Computed values

HfFr2F6 (No. 164) was studied in PET-MAD-S 1.6 (machine-learned potential), where its average volume per atom equals 21.9 Å³ per atom.
CaEuO(BO3) (Pnma) was studied in DFT (r2SCAN), where its nearest-neighbour bond length d(B–O) equals 1.38 Å, its nearest-neighbour bond length d(Ca–O) equals 2.22 Å and its nearest-neighbour bond length d(Eu–O) equals 2.25 Å.
Within hybrid DFT (HSE06), Bi2Pt3 (No. 72) is found to have a calculated energy gap of 0.00 eV.
Ba(IO3)2·H2O (No. 15) was studied in DFT (r2SCAN), where its pressure derivative of the band gap equals -42.9 meV/GPa, its calculated change in band gap per unit volumetric strain equals 1.42 eV, its calculated direct-gap volume deformation potential aV equals 1.33 eV and its bulk modulus under hydrostatic loading equals 33.1 GPa. Experiment gives Ba(IO3)2·H2O (C2/c) a bulk modulus of 37.2 GPa (single crystal, 295 K, high-pressure single-crystal X-ray diffraction to 15 GPa).
Within DFT (r2SCAN), In2Pd3Ti (No. 123) is found to have a modulus of elasticity in shear of 44.9 GPa, a tensile modulus of 122 GPa, a Poisson's ratio of 0.36, a density of 9.77 g cm⁻³, a bulk modulus under hydrostatic loading of 142 GPa and a universal elastic anisotropy (AU) of 1.2.
Au2Th (No. 191) was studied in DFT (r2SCAN), where its Im ε_inter at ħω = 3 eV equals 9.7 and its Im ε_inter at ħω = 5 eV equals 7.0.
amorphous Si-B-Al-O (cation ratio Si:B:Al = 58:32:10) was studied in r2SCAN+rVV10 (remark: a learned potential made the glass), where its high-frequency dielectric constant ε∞ equals 2.19 and its ε(0) equals 3.92.
Within r2SCAN+rVV10 with HSE06 band edges, hydrogen at an interstitial site in HfAgCsTe3 (No. 11) (at the defect's most favorable μ limit) (remark: further charges may be stable) is found to have a defect formation energy E^f for a mid-gap Fermi level of 1.49 eV.
HfMnRuRh (F-43m) was studied in DFT (r2SCAN), where its average Bader volume per Hf atom equals 12.4 Å3, its average Bader volume per Mn atom equals 11.3 Å3, its average Bader volume per Ru atom equals 19.2 Å3 and its average Bader volume per Rh atom equals 19.1 Å3.
Within r2SCAN+rVV10, CrGeOS (No. 160) is found to have a largest magnetic moment from the spin density integrated over an atomic sphere of 2.28 μB.
2H-CuFeO2 (P63/mmc) was studied in r2SCAN+U shifted to the HSE06 gap, where its n(E ⊥ c) at 589 nm equals 3.66 and its refractive index along the c axis at 589 nm equals 3.49.
TiK2F6 (No. 186) was studied in DFT (r2SCAN), where its total (electronic + ionic) dielectric constant equals 7.5.
Co2CuLi2O6 (No. 12) was studied in r2SCAN+U, where its calculated lowest direct bandgap equals 0.57 eV.
C16H12BrN3S (P-1) was studied in r2SCAN+rVV10, where its electron effective mass equals 3.30 m0.
Sr3ScB3O9 (No. 148) was studied in DFT (r2SCAN), where its E_above_hull equals 0.0 meV per atom, its E_coh equals 6.53 eV atom⁻¹ and its density equals 4.13 g cm⁻³.
Within DFT (r2SCAN), Pt2Sr3Ge4 (No. 12) is found to have a CIE L* of 72, an a* value of 1, a CIE 1976 b* coordinate of 2 and a CIELAB chroma C* of 2.